Computed values

| compound | space group | case | method | remark | result | lab value |
|---|---|---|---|---|---|---|
| intermetallic MgMnZn6 | Pmm2, no. 25 | - | r²SCAN | - | shear modulus μ 37.2 GPa; Young's modulus E 96.6 GPa; Poisson's ratio ν 0.30; ρ 6.60 g/cm^3; bulk modulus (K) 78.1 GPa; A^U 1.0 | - |
| bismuth indium sulfide (Bi3InS6) | R3m, no. 160 | - | MACE-MPA-0+D3(BJ) (machine-learned potential) | - | cell volume per atom 24.9 Å^3/atom | - |
| strontium nickel iron oxide (Sr4NiFe3O12) | Im-3m, no. 229 | - | HSE06 | - | calculated E_gap 0.00 eV | - |
| zinc beryllium selenide (Zn3BeSe4) | P-43m, no. 215 | substitutional Li impurity at the Be site (Li_Be) | HSE06 | further charges may be stable | acceptor level (0/-) above Ev 0.15 eV; acceptor level (0/-) below Ec 2.84 eV | - |
| strontium indium aluminum telluride (SrInAlTe4) | I222, no. 23 | (010) surface plane, slab: large | the study of adsorption in HSE06 (starting from r²SCAN's structures) | - | HSE06 ΔE_ads(H) 1.24 eV | - |
| barium aluminum hydride (Ba2AlH7) | C2/c, no. 15 | temperature: 600 K | r²SCAN | - | lattice thermal conductivity along the a axis within a single 100 nm grain 1.8 W/m-K; b-axis κph within one 100 nm crystallite 1.4 W/m-K; lattice thermal conductivity along the c axis within a single 100 nm grain 1.6 W/m-K | - |
| CaGa2Se2S2 | Cccm, no. 66 | - | r²SCAN | - | elastic constant C11 120 GPa; elastic constant C12 19.9 GPa; elastic constant C13 16.9 GPa; elastic constant C22 63.1 GPa; elastic constant C23 17.4 GPa; elastic constant C33 70.3 GPa | - |
| cobalt nickel phosphide (CoNiP) | Pnma, no. 62 | - | r²SCAN | - | resistivity × MFP, worst axis 30.0 ×10⁻¹⁶ Ω m² | - |
| YbCmS3 | Cmcm, no. 63 | - | HSE06 | - | calculated smallest valence-to-conduction band separation at the same k-point 1.86 eV | - |
| gold hafnium telluride (Au2HfTe3) | C2/m, no. 12 | holes | HSE06+SOC | - | thermopower at 900 K for a doping level of 1e+18 cm⁻³ 46 μV K⁻¹; thermopower at 900 K for a doping level of 1e+19 cm⁻³ 395 μV K⁻¹; thermopower at 900 K for a doping level of 1e+20 cm⁻³ 275 μV K⁻¹; thermopower at 900 K for a doping level of 1e+21 cm⁻³ 107 μV K⁻¹ | - |
| intermetallic SrAuZn | P-6m2, no. 187 | - | r²SCAN | - | plasma frequency 5.55 eV; root-mean-square Fermi velocity 7.70 ×10⁵ m/s; resistivity–mean free path product (ρλ) 13.8 ×10⁻¹⁶ Ω m²; smallest intraband plasma frequency 4.30 eV; ħω_p (max) 6.08 eV; resistivity scaling figure of merit ρλ for the best axis 11.9 ×10⁻¹⁶ Ω m² | - |
| Ca2Pt4Ge3Bi | P-4m2 | - | r²SCAN | - | cell volume per atom 20.3 Å^3/atom | - |
| bismuth indium sulfide (Bi3In4S10) | P-1, no. 2 | substitutional N impurity at the S site (N_S), Wyckoff position 2i (0.37, 0.52, 0.9), at the chemical potential limit that most favours the defect | r²SCAN with HSE06 band edges | - | energy of formation for net charge +3 with the electron chemical potential at the VBM 0.90 eV; energy of formation for net charge +2 with the electron chemical potential at the VBM 1.55 eV; energy of formation for net charge +1 with the electron chemical potential at the VBM 2.80 eV; energy of formation for net charge -1 with the electron chemical potential at the VBM 3.09 eV | - |
| B3 aluminium antimonide | - | electrons | PBEsol on HSE06 bands+SOC | The power factor isn't converged with the carriers' mesh of wavevectors | ħω_max 42 meV | - |
| intermetallic MgSr | Pm-3m, no. 221 | - | PBEsol | - | elastic stiffness coefficient c44 20.95 GPa; polycrystalline longitudinal elastic wave velocity vl 3.839 km/s; S-wave velocity of the polycrystalline material 2.246 km/s; θD from the mean sound velocity 226.2 K | - |
| ordered In0.25Ga0.25Al0.5N | P-42m, no. 111 | external pressure of 2.5 GPa | r²SCAN | - | lowest zone-center optical phonon frequency (negative if imaginary) 165.7 cm-1; isotropic average of the lattice thermal conductivity tensor at 300 K 97.53 W/m-K; κL perpendicular to c at 300 K 106.1 W/m-K; lattice thermal conductivity parallel to c (300 K) 80.48 W/m-K; isotropic average of the lattice thermal conductivity tensor at 300 K in the absence of isotopic disorder 99.74 W/m-K | - |
| silver cadmium gallium selenide (AgCd2GaSe4) | I-42m, no. 121 | - | GW (G0W0@HSE06) | - | calculated E_gap 1.68 eV | AgCd2GaSe4 (Pmn21): band gap 1.7 eV (293 K, optical absorption edge) |
| MgBi2O4 | C2/m | (010) surface, 6.7 Å film | PBEsol | - | surface EA 3.17 eV | - |
| manganese titanium vanadium selenide (MnTiVSe4) | Cm, no. 8 | temperature: 300 K | r²SCAN | - | median MFP of heat-carrying phonons 20 nm; median phonon group velocity (heat-carrying modes) 2.4 km/s; κ-weighted median phonon relaxation time 7.8 ps | - |
| manganese cobalt gallium silicide (Mn4Co8Ga3Si) | R-3m, no. 166 | - | r²SCAN | - | cell volume per atom 11.3 Å^3/atom | - |
| barium nickel silicide (BaNi2Si) | Pmmn, no. 59 | - | r²SCAN | without LO-TO splitting | highest-frequency Γ mode without LO–TO splitting 386 cm-1 | - |
| strontium manganese oxide (Sr2Mn2O5) | Cmmm, no. 65 | - | HSE06 | - | calculated E_gap 2.13 eV | - |
| sodium plutonium titanium sulfide (Na3Pu2TiS6) | C2/m, no. 12 | - | r²SCAN | - | magnetization 0.48 T | - |
| NaAsF6 (sodium hexafluoroarsenate(V)) | Fm-3m, no. 225 | electrons | HSE06+SOC | - | maximum PF/τ at 300 K 3.7 ×10¹⁰ W/(m K² s); maximum PF/τ at 600 K 10 ×10¹⁰ W/(m K² s); maximum PF/τ at 900 K 17 ×10¹⁰ W/(m K² s) | - |
| LaPdSbO6 | P312, no. 149 | substitutional Mg impurity at the La site (Mg_La) | HSE06 | further charges may be stable | donor level (+/0) above Ev 0.24 eV; donor level (+/0) below Ec 3.31 eV; acceptor level (0/-) above Ev 0.81 eV; acceptor level (0/-) below Ec 2.74 eV | - |
| intermetallic TiV2Ir | P42/mmc, no. 131 | - | r²SCAN | - | normalized volume derivative of the magnetic moment, (V/M)(dM/dV) 2.63; bulk modulus (K) 225 GPa | - |
| palladium titanium sulfide (PdTi5S10) | P-1, no. 2 | - | r²SCAN | - | ⟨q_Bader⟩(Pd) 0.42 e; ⟨q_Bader⟩(Ti) 1.82 e; ⟨q_Bader⟩(S) -0.95 e | - |
| intermetallic Sc4MgRhGa2 | R-3m, no. 166 | - | r²SCAN | - | Fermi-level density of states 0.47 per eV per atom | - |
| ordered Cs0.5Rb0.5BiS2 | C2, no. 5 | - | PET-OMat-S (machine-learned potential) | - | lowest zone-center optical phonon frequency (negative if imaginary) 35.67 cm-1 | - |
| KYb(BH4)4 | C2/c | - | r²SCAN | - | 2p-projected electron count per B site in the occupied bands 2.7; normalized first moment of the occupied B 2p projected density of states about the VBM -1.37 eV; 1s-projected electron count per H site in the occupied bands 0.9; normalized first moment of the occupied H 1s projected density of states about the VBM -2.51 eV | - |
| Zr2PdAu | Pmc21 | - | r²SCAN | - | elastic constant C44 14.9 GPa; elastic constant C55 63.2 GPa; elastic constant C66 71.9 GPa | - |
| Ga7Te10 (01-12) deposited on AlAsO4 (10-12), coincidence cell 2 | - | - | r²SCAN+rVV10 | - | shortest interatomic distance across the interface 1.78 angstrom | - |